Crystal, Symmetry, Case, Method, Remark, Result, measured
Hf5Sn4, P63/mcm, -, r2SCAN, without LO-TO splitting, highest phonon wavenumber at q = 0 (without LO–TO splitting) 233 1/cm, -
AgGaSTe, No. 24, -, rev-vdW-DF2, -, theoretical band gap Eg 0.53 eV, -
Ca4Al6WO16, No. 217, -, r²SCAN shifted to the HSE06 gap, -, optical absorption edge at 10 μm⁻¹ (direct transitions only) 6.45 eV; direct absorption coefficient at 589 nm 0.00 per μm; ideal PCE at 0.5 μm absorber thickness (direct transitions only) 0.0 %, -
RhSeF, No. 156, temperature: 300 K, r²SCAN+rVV10, -, lattice heat conductivity 19 W/m-K; κL (isotopically pure) 19 W/m-K; lattice contribution to the thermal conductivity with 100 nm grains 12 W/m-K; thermal diffusivity due to phonons 8.0 mm²/s; isochoric volumetric heat capacity 2.34 MJ/(m³ K); heat-capacity-weighted anharmonic linewidth-to-frequency ratio in percent 1.1, -
β-gallium(II) sulfide, No. 194, F replacing S, r²SCAN+rVV10 with HSE06 band edges, -, "0–0 transition energy for hole capture starting from charge state 0 1.20 eV; Franck–Condon relaxation energy on hole trapping by the 0 charge state 0.59 eV; ⟨ħω⟩ (h⁺ capture, initial q = 0) 24 meV; lower-bound estimate of the Huang–Rhys parameter S for hole trapping in charge state 0 24.7; classical NMP hole-capture barrier (initial charge state 0) 0.16 eV; emission peak energy for radiative hole capture in charge state 0 0.61 eV", -
Ta4WIr5, No. 123, -, r2SCAN, -, elastic constant C11 526 GPa; elastic constant C12 166 GPa; elastic constant C13 215 GPa; elastic constant C33 530 GPa; elastic constant C44 157 GPa; elastic constant C66 62.0 GPa, -
"cubic PbTe (110) deposited on tetragonal ZrO2 (101), lattice match 3", -, -, r²SCAN+rVV10, -, work of separation (WoS) 0.622 J m⁻²; shortest distance across the interface 2.37 Å; interfacial dipole energy -0.131 eV, -
MgZr, No. 129, -, r2SCAN, -, average Bader charge of Zr -0.30 e, -
Cs2AgMnSe4, No. 70, -, r²SCAN+rVV10, -, Fermi-level DOS projected onto Ag 4d orbitals (per eV per Ag atom) 0.041; Fermi-level DOS projected onto Mn 3d orbitals (per eV per Mn atom) 0.12; Fermi-level DOS projected onto Se 4p orbitals (per eV per Se atom) 0.13, -
Ti2O(PO4)2·2H2O, No. 2, -, r2SCAN, -, elastic constant C24 24.9 GPa; elastic constant C25 1.0 GPa; elastic constant C26 -1.7 GPa; elastic constant C34 24.6 GPa; elastic constant C35 17.8 GPa; elastic constant C36 0.9 GPa, -
CaCu5-type LaCo5, No. 191, -, r2SCAN, -, log-log slope of magnetic moment versus volume 0.66; B 122 GPa, "bulk modulus = 104 GPa (hexagonal CaCu5-type, powder, 300 K, angle-dispersive synchrotron x-ray diffraction in diamond anvil cell)"
Rb2Pt3S4, Fmmm, -1% biaxial strain in the (001) plane, LDA, -, theoretical band gap Eg 1.16 eV, -